Task: estimate the r2SCAN result for U2Rh3Ge5 (space group No. 36).
Answer: maximum local moment m_max 2.26 Bohr magnetons, saturation magnetization 0.01 T, abs((N_↑ − N_↓)/(N_↑ + N_↓)) at EF 23 % and ferromagnetic stabilization energy relative to the lowest competing magnetic order -14 meV per magnetic atom

Q: What does r2SCAN give for Fe3Co2B3 (space group No. 121)?
A: The maximum local moment m_max is 2.40 Bohr magnetons, the saturation magnetization is 1.55 T, the abs((N_↑ − N_↓)/(N_↑ + N_↓)) at EF is 43 % and the ferromagnetic stabilization energy relative to the lowest competing magnetic order is 19 meV per magnetic atom.

Task: estimate the r2SCAN+rVV10 result for MgNb2RuSe6 (space group Pm) (remark: the magnetic order is undecided).
Answer: maximum local moment m_max 0.16 Bohr magnetons, saturation magnetization 0.00 T, abs((N_↑ − N_↓)/(N_↑ + N_↓)) at EF 0.00 % and ferromagnetic stabilization energy relative to the lowest competing magnetic order -3 meV per magnetic atom

Task: estimate the r2SCAN result for Co3NiSb4 (space group P-3m1).
Answer: maximum local moment m_max 0.67 Bohr magnetons, saturation magnetization 0.00 T, abs((N_↑ − N_↓)/(N_↑ + N_↓)) at EF 0.00 % and ferromagnetic stabilization energy relative to the lowest competing magnetic order -8 meV per magnetic atom

Task: estimate the r2SCAN result for La2Mn3ZnGe4 (space group No. 132).
Answer: maximum local moment m_max 3.73 Bohr magnetons, saturation magnetization 0.00 T, abs((N_↑ − N_↓)/(N_↑ + N_↓)) at EF 0.00 % and ferromagnetic stabilization energy relative to the lowest competing magnetic order -58 meV per magnetic atom

Q: What does r2SCAN+rVV10 give for YAgTa2Te6 (space group No. 2) (remark: the magnetic order is undecided)?
A: The maximum local moment m_max is 0.16 Bohr magnetons, the saturation magnetization is 0.00 T, the abs((N_↑ − N_↓)/(N_↑ + N_↓)) at EF is 0.00 % and the ferromagnetic stabilization energy relative to the lowest competing magnetic order is 0.0 meV per magnetic atom.

Q: What does r2SCAN+U+rVV10 give for PbFe5(HSO4)7(SO4)5 (space group P1)?
A: The maximum local moment m_max is 4.06 Bohr magnetons and the saturation magnetization is 0.07 T.

Q: What does r2SCAN give for NdCo4B (space group No. 191) (remark: 4f moments left out; the magnetic order is undecided)?
A: The maximum local moment m_max is 1.93 Bohr magnetons, the saturation magnetization is 0.67 T and the abs((N_↑ − N_↓)/(N_↑ + N_↓)) at EF is 31 %.
Experimentally, it has an ordered moment of 2 μB (for Nd, 2 K, 1b site) and a saturation moment per atom of 0.9667 μB.

Q: What does r2SCAN give for YCo2Ga3 (space group Cmcm)?
A: The maximum local moment m_max is 0.88 Bohr magnetons, the saturation magnetization is 0.00 T, the abs((N_↑ − N_↓)/(N_↑ + N_↓)) at EF is 0.00 % and the ferromagnetic stabilization energy relative to the lowest competing magnetic order is -15 meV per magnetic atom.

Task: estimate the r2SCAN result for CoCu7 (space group No. 225).
Answer: maximum local moment m_max 1.85 Bohr magnetons, saturation magnetization 0.00 T, abs((N_↑ − N_↓)/(N_↑ + N_↓)) at EF 0.00 % and ferromagnetic stabilization energy relative to the lowest competing magnetic order -16 meV per magnetic atom

Q: What does r2SCAN give for CoNi2Ge2 (space group C2/m)?
A: The maximum local moment m_max is 0.87 Bohr magnetons, the saturation magnetization is 0.00 T, the abs((N_↑ − N_↓)/(N_↑ + N_↓)) at EF is 0.00 % and the ferromagnetic stabilization energy relative to the lowest competing magnetic order is -16 meV per magnetic atom.

Task: estimate the r2SCANh result for CeSc(BH4)6 (space group No. 202) (remark: the magnetic order is undecided).
Answer: maximum local moment m_max 0.96 Bohr magnetons, saturation magnetization 0.04 T and ferromagnetic stabilization energy relative to the lowest competing magnetic order 0.0 meV per magnetic atom

Q: What does r2SCAN give for CrCoP (space group No. 189)?
A: The maximum local moment m_max is 2.67 Bohr magnetons, the saturation magnetization is 0.00 T, the abs((N_↑ − N_↓)/(N_↑ + N_↓)) at EF is 0.00 % and the ferromagnetic stabilization energy relative to the lowest competing magnetic order is -36 meV per magnetic atom.

Task: estimate the r2SCAN result for Pd6Pt3Cu (space group No. 11) (remark: the magnetic order is undecided).
Answer: maximum local moment m_max 0.27 Bohr magnetons, saturation magnetization 0.16 T, abs((N_↑ − N_↓)/(N_↑ + N_↓)) at EF 19 % and ferromagnetic stabilization energy relative to the lowest competing magnetic order 1 meV per magnetic atom

Task: estimate the r2SCAN result for Ca8Mn3N8 (space group No. 12).
Answer: maximum local moment m_max 3.20 Bohr magnetons, saturation magnetization 0.04 T, abs((N_↑ − N_↓)/(N_↑ + N_↓)) at EF 99 % and ferromagnetic stabilization energy relative to the lowest competing magnetic order -18 meV per magnetic atom

Q: What does r2SCAN give for BiReO4 (space group No. 15)?
A: The maximum local moment m_max is 0.57 Bohr magnetons, the saturation magnetization is 0.00 T, the abs((N_↑ − N_↓)/(N_↑ + N_↓)) at EF is 0.00 % and the ferromagnetic stabilization energy relative to the lowest competing magnetic order is -34 meV per magnetic atom.

Task: estimate the r2SCAN result for CoIrZnAl (space group No. 216).
Answer: maximum local moment m_max 1.25 Bohr magnetons, saturation magnetization 0.00 T, abs((N_↑ − N_↓)/(N_↑ + N_↓)) at EF 0.00 % and ferromagnetic stabilization energy relative to the lowest competing magnetic order -133 meV per magnetic atom

Q: What does r2SCAN give for TaFeAl2 (space group No. 129)?
A: The maximum local moment m_max is 2.65 Bohr magnetons, the saturation magnetization is 0.00 T, the abs((N_↑ − N_↓)/(N_↑ + N_↓)) at EF is 0.00 % and the ferromagnetic stabilization energy relative to the lowest competing magnetic order is -21 meV per magnetic atom.

Task: estimate the PBEsol result for NbMn2C2 (space group No. 147).
Answer: maximum local moment m_max 0.54 Bohr magnetons, saturation magnetization 0.24 T, abs((N_↑ − N_↓)/(N_↑ + N_↓)) at EF 73 % and ferromagnetic stabilization energy relative to the lowest competing magnetic order 6 meV per magnetic atom

Task: estimate the r2SCAN result for EuPdH3 (space group No. 221).
Answer: maximum local moment m_max 6.74 Bohr magnetons, saturation magnetization 1.49 T, abs((N_↑ − N_↓)/(N_↑ + N_↓)) at EF 50 % and ferromagnetic stabilization energy relative to the lowest competing magnetic order 6 meV per magnetic atom

Q: What does r2SCAN+rVV10 give for MoMnSb2 (space group No. 8) (remark: the magnetic order is undecided)?
A: The maximum local moment m_max is 3.98 Bohr magnetons, the saturation magnetization is 0.44 T, the abs((N_↑ − N_↓)/(N_↑ + N_↓)) at EF is 1 % and the ferromagnetic stabilization energy relative to the lowest competing magnetic order is -3 meV per magnetic atom.

Q: What does r2SCAN give for Sr3WCr2MnCu2 (space group No. 156) (remark: the magnetic order is undecided)?
A: The maximum local moment m_max is 3.74 Bohr magnetons, the saturation magnetization is 0.08 T, the abs((N_↑ − N_↓)/(N_↑ + N_↓)) at EF is 1 % and the ferromagnetic stabilization energy relative to the lowest competing magnetic order is -379 meV per magnetic atom.

Q: What does r2SCAN give for Cu3SiO5 (space group No. 65)?
A: The maximum local moment m_max is 0.63 Bohr magnetons, the saturation magnetization is 0.00 T and the ferromagnetic stabilization energy relative to the lowest competing magnetic order is -33 meV per magnetic atom.

Task: estimate the r2SCAN+U result for PbMn2O6 (space group No. 162).
Answer: maximum local moment m_max 2.55 Bohr magnetons, saturation magnetization 0.00 T and ferromagnetic stabilization energy relative to the lowest competing magnetic order -1 meV per magnetic atom

Q: What does r2SCAN give for V3CrGa2N2 (space group P3m1)?
A: The maximum local moment m_max is 2.16 Bohr magnetons, the saturation magnetization is 0.00 T, the abs((N_↑ − N_↓)/(N_↑ + N_↓)) at EF is 0.00 % and the ferromagnetic stabilization energy relative to the lowest competing magnetic order is -36 meV per magnetic atom.

Task: estimate the r2SCAN+U+rVV10 result for Tl4BaCu3O6 (space group C2/m) (remark: the magnetic order is undecided).
Answer: maximum local moment m_max 0.59 Bohr magnetons, saturation magnetization 0.00 T and ferromagnetic stabilization energy relative to the lowest competing magnetic order -117 meV per magnetic atom

Q: What does r2SCAN+U+rVV10 give for Cu17Al16Si4O42 (space group Cm) (remark: the magnetic order is undecided)?
A: The maximum local moment m_max is 0.74 Bohr magnetons, the saturation magnetization is 0.04 T, the abs((N_↑ − N_↓)/(N_↑ + N_↓)) at EF is 100 % and the ferromagnetic stabilization energy relative to the lowest competing magnetic order is -1 meV per magnetic atom.

Q: What does r2SCAN give for SrCoMoN3 (space group P21/c)?
A: The maximum local moment m_max is 1.56 Bohr magnetons and the ferromagnetic stabilization energy relative to the lowest competing magnetic order is -59 meV per magnetic atom.

Q: What does r2SCAN+rVV10 give for 1T-VSe2?
A: The maximum local moment m_max is 1.24 Bohr magnetons, the saturation magnetization is 0.21 T, the abs((N_↑ − N_↓)/(N_↑ + N_↓)) at EF is 79 % and the ferromagnetic stabilization energy relative to the lowest competing magnetic order is 4 meV per magnetic atom.

Task: estimate the r2SCAN+U+rVV10 result for MgCrC2O6 (space group C2/c).
Answer: maximum local moment m_max 2.38 Bohr magnetons, saturation magnetization 0.00 T and ferromagnetic stabilization energy relative to the lowest competing magnetic order -13 meV per magnetic atom

Task: estimate the r2SCAN+U result for Ni2Rh3O8 (space group R-3m).
Answer: maximum local moment m_max 1.71 Bohr magnetons, abs((N_↑ − N_↓)/(N_↑ + N_↓)) at EF 96 % and ferromagnetic stabilization energy relative to the lowest competing magnetic order -30 meV per magnetic atom

Q: What does r2SCAN+U give for Cu3VO5 (space group P21/m)?
A: The maximum local moment m_max is 0.58 Bohr magnetons, the saturation magnetization is 0.00 T and the ferromagnetic stabilization energy relative to the lowest competing magnetic order is -8 meV per magnetic atom.